{"formula": "HgSnSe", "sg": "Cmme", "case": "+2% biaxial strain in the (001) plane, other dimensions held", "xc": "HISS+SOC", "density of states within about 0.2 eV of the Fermi level [states/eV per atom]": 0.084}
{"formula": "MnPbNa2Br6", "sg": "#146", "case": "neutral Pb on the Br site (PbBr) (site 2 of 2), 30-atom cell", "xc": "LDA", "net spin moment of the cell [μB]": 15.97, "largest spin moment on one atom [μB]": 4.753}
{"formula": "Sc3O", "sg": "#167", "xc": "r2SCAN", "nearest neighbours (Sc–O) [Å]": 2.25}
{"formula": "SnMgAsP", "sg": "#24", "case": "O replacing As (OAs)", "xc": "r²SCAN+rVV10 with HSE06 band edges", "unpaired electrons (charge +1)": 0.00, "unpaired electrons (charge 0)": 1, "unpaired electrons (charge -1)": 0.00}
{"formula": "Pb2Y2O7", "sg": "Fd-3m", "xc": "r2SCAN", "electrons per atom (filled shells, Pb 6s)": 0.9, "band centre from the valence band top (filled shells, Pb 6s) [eV]": -7.06, "electrons per atom (filled shells, Pb 6p)": 0.9, "band centre from the valence band top (filled shells, Pb 6p) [eV]": -3.52, "electrons per atom (filled shells, Y 4d)": 1.1, "band centre from the valence band top (filled shells, Y 4d) [eV]": -2.46}
{"formula": "HgCd5Te6", "sg": "#157", "xc": "HSE06", "calculated band gap [eV]": 1.25}
{"formula": "GaAl3Mn4Ge4", "sg": "#107", "xc": "r2SCAN", "lowest optical phonon at the zone centre (negative if imaginary) [cm⁻¹]": 102.3}
{"formula": "dugganite-type V2Zn3Pb3TeO14", "xc": "HSE06", "calculated widest gap near the Fermi level [eV]": 4.415, "calculated gap between filled and empty levels [eV]": 4.415, "experiment": "band gap = 3.68 eV (trigonal)"}
{"formula": "Zn4MoHf", "sg": "#216", "xc": "SevenNet-0 (machine-learned potential)", "energy of formation [eV per atom]": -0.16}
{"formula": "B4As3N", "sg": "#215", "xc": "r2SCAN", "shear modulus (Hill average) [GPa]": 156.7, "Young's modulus (Hill average) [GPa]": 359.3, "elastic constant C11 [GPa]": 344.7, "elastic constant C12 [GPa]": 81.47, "elastic constant C44 [GPa]": 176.1}
{"formula": "TiCuH", "sg": "P4/nmm", "xc": "r²SCAN+rVV10", "largest atomic moment [μB]": 0.31, "magnetisation [T]": 0.00, "size of the spin polarisation at Fermi level [%]": 0.00, "lead of parallel spins over the best other order [meV per magnetic atom]": -6}
{"formula": "Ti2PSe2", "case": "sheet, two layers, parallel, Se over P", "xc": "rVV10", "work function [eV]": 5.46}
{"formula": "CoUAs2", "sg": "#129", "xc": "r2SCAN", "remark": "the magnetic order is undecided", "net moment [μB per atom]": 0.14, "experiment": "saturation moment per atom = 0.45 μB"}
{"formula": "GeP2S6", "sg": "R3", "xc": "r²SCAN+rVV10", "distance to the next valence band [eV]": 0.03}
{"formula": "V3YO9(001) surface", "sg": "#11", "xc": "r2SCAN", "remark": "perhaps lowered by a distortion", "surface energy [J/m²]": 0.45}
{"formula": "Al2CoF9", "sg": "#12", "xc": "r²SCAN+U", "field gradient Vzz (Co) [×10²¹ V/m²]": 23.9, "field gradient's asymmetry (Co)": 0.07, "quadrupole coupling size (Co) [MHz]": 243, "highest NQR line (Co) [MHz]": 52.0, "field gradient Vzz (Al) [×10²¹ V/m²]": -0.27, "field gradient's asymmetry (Al)": 0.11}
{"formula": "NiFeYP2", "sg": "#119", "xc": "r2SCAN", "states at the Fermi level per eV per atom of its element (Y 4d)": 0.31, "states at the Fermi level per eV per atom of its element (Fe 3d)": 0.65, "states at the Fermi level per eV per atom of its element (Ni 3d)": 0.26, "states at the Fermi level per eV per atom of its element (P 3p)": 0.14}
{"formula": "PbNaRbF6", "sg": "#149", "xc": "r2SCAN", "mean electron mass [electron masses]": 1.30}
{"formula": "ZrHf7O16", "sg": "#2", "case": "N replacing O (NO), site 2i at 0.39 0.85 0.98", "xc": "r²SCAN with HSE06 band edges", "remark": "further charges may be stable", "unpaired electrons (charge +3)": 0.00, "unpaired electrons (charge +2)": 1, "unpaired electrons (charge +1)": 0.00, "unpaired electrons (charge 0)": 1, "unpaired electrons (charge -1)": 0.00}
{"formula": "ZnPrCsSeS2", "sg": "#62", "xc": "r²SCAN+rVV10", "density [g/cm³]": 4.40}
{"formula": "Bi2O2Te", "sg": "I4/mmm", "xc": "HSE06", "volume [Å³ per atom]": 20.1}
{"formula": "DyCl3(001) [Cmcm]/HfS3(001) [P21/m] heterointerface", "xc": "r²SCAN+rVV10 with HSE06 band edges", "remark": "4f levels left out", "valence offset (film less substrate) [eV]": -2.01, "conduction offset (film less substrate) [eV]": 0.84}
{"formula": "Bi2SrO6", "sg": "#162", "case": "Cr replacing Bi (CrBi)", "xc": "r²SCAN with HSE06 band edges", "zero phonon line (hole capture at charge 0) [eV]": 1.59, "relaxation energy (hole capture at charge 0) [eV]": 0.65, "mean phonon energy (hole capture at charge 0) [meV]": 49, "lower bound on the Huang Rhys factor (hole capture at charge 0)": 13.4, "classical barrier to nonradiative capture (hole capture at charge 0) [eV]": 0.33, "emission peak if radiative (hole capture at charge 0) [eV]": 0.93}
{"formula": "K2ZrBr5I", "sg": "I4mm", "xc": "AM05", "calculated band gap [eV]": 2.40}
{"formula": "HfZnTeO6", "sg": "#163", "xc": "r2SCAN", "quadrupole coupling size (Hf) [MHz]": 2033, "highest NQR line (Hf) [MHz]": 436, "field gradient Vzz (Te) [×10²¹ V/m²]": 2.54, "field gradient's asymmetry (Te)": 0.00, "field gradient Vzz (O) [×10²¹ V/m²]": 10.9, "field gradient's asymmetry (O)": 0.53}
{"formula": "Ag2Ca2STeF2", "sg": "#99", "xc": "rev-vdW-DF2", "density [g/cm³]": 5.469, "mean distance to the nearest neighbour [Å]": 2.555, "lattice constant a [Å]": 4.026, "lattice constant c [Å]": 9.244, "mean distance from the Ag site to its 8 nearest neighbours [Å]": 2.823}
{"formula": "MoRh6Al", "sg": "P4/mmm", "xc": "PBEsol", "remark": "without LO-TO splitting", "top optical phonon [cm⁻¹]": 275}
{"formula": "thortveitite-type In2Ge2O7", "sg": "#12", "case": "holes", "xc": "r²SCAN + SOC", "highest power factor over relaxation time (300 K) [×10¹⁰ W/(m K² s)]": 14, "highest power factor over relaxation time (600 K) [×10¹⁰ W/(m K² s)]": 23, "highest power factor over relaxation time (900 K) [×10¹⁰ W/(m K² s)]": 26}
{"formula": "CaFe2P2O8", "sg": "#15", "xc": "r²SCAN+U", "mean Bader basin volume (Ca) [Å³]": 12.2, "mean Bader basin volume (Fe) [Å³]": 10.6, "mean Bader basin volume (P) [Å³]": 2.8, "mean Bader basin volume (O) [Å³]": 15.1}
{"formula": "palmierite-type V2Sr3O8", "case": "+0.75% uniaxial strain along [1-100]", "xc": "HSE06+BSE", "binding energy of the lowest direct exciton [eV]": 1.936, "energy of the lowest bright exciton [eV]": 3.908, "refractive index at 589 nm with excitons": 2.023}
{"formula": "BeRe2", "sg": "#140", "xc": "r²SCAN+DMFT at 600 K with a fixed double counting", "magnetic ions' share of the states at the poorer edge of the gap by DMFT, taken as 0 if there is no gap or a wide band sets it [%]": 0.00}
{"formula": "Sc2SeS2", "sg": "Immm", "xc": "r²SCAN+rVV10", "lattice thermal conductivity along a at 300 K by the Boltzmann equation in r2SCAN [W/(m K)]": 13.60, "lattice thermal conductivity along b at 300 K by the Boltzmann equation in r2SCAN [W/(m K)]": 10.42, "lattice thermal conductivity along c at 300 K by the Boltzmann equation in r2SCAN [W/(m K)]": 7.55, "free path beyond which half of the heat is carried at 300 K by the Boltzmann equation in r2SCAN [nm]": 35.5, "mean lattice thermal conductivity with one isotope of each element at 300 K by the Boltzmann equation in r2SCAN [W/(m K)]": 10.66, "share of the heat-carrying phonons' scattering that is by four-phonon collisions at 300 K by the Boltzmann equation in r2SCAN [%]": 13.9}